In experiments on GeO2 (P42/mnm), the thermal conductivity is 52.9 W/(m K) (film, 1100 nm, along c, 300 K, time-domain thermoreflectance). We ran Boltzmann equation in PET-MAD, on a structure that the potential relaxed and DFT didn't on GeO2 in Pnma (temperature: 300) and found that its average lattice thermal conductivity at room temperature from the Boltzmann transport equation with a machine-learned potential is 26.00 W/(m·K), its BTE-calculated κ_latt in the direction of easiest heat flow at room temperature (ML interatomic potential) is 41.69 W/(m·K), its lowest principal lattice thermal conductivity (LTC) at room temperature from a phonon BTE calculation with a machine learning potential (MLP) is 15.25 W/(m·K), its ratio of κL along the most conductive direction to that along the least conductive at room temperature (Boltzmann transport, ML interatomic potential) is 2.73, its κL,avg (300 K, isotopically pure, BTE, MLIP) is 27.18 W/(m·K) and its MLIP-BTE average phonon linewidth normalized by frequency at room temperature is 0.90 %.
When Y2W2O9 in P21/c (temperature: 300) is calculated with Boltzmann equation in PET-MAD, on a structure that the potential relaxed and DFT didn't, the average lattice thermal conductivity at room temperature from the Boltzmann transport equation with a machine-learned potential is 3.18 W/(m·K), the BTE-calculated κ_latt in the direction of easiest heat flow at room temperature (ML interatomic potential) is 4.42 W/(m·K), the lowest principal lattice thermal conductivity (LTC) at room temperature from a phonon BTE calculation with a machine learning potential (MLP) is 2.08 W/(m·K), the ratio of κL along the most conductive direction to that along the least conductive at room temperature (Boltzmann transport, ML interatomic potential) is 2.12, the κL,avg (300 K, isotopically pure, BTE, MLIP) is 3.18 W/(m·K) and the MLIP-BTE average phonon linewidth normalized by frequency at room temperature is 2.40 %.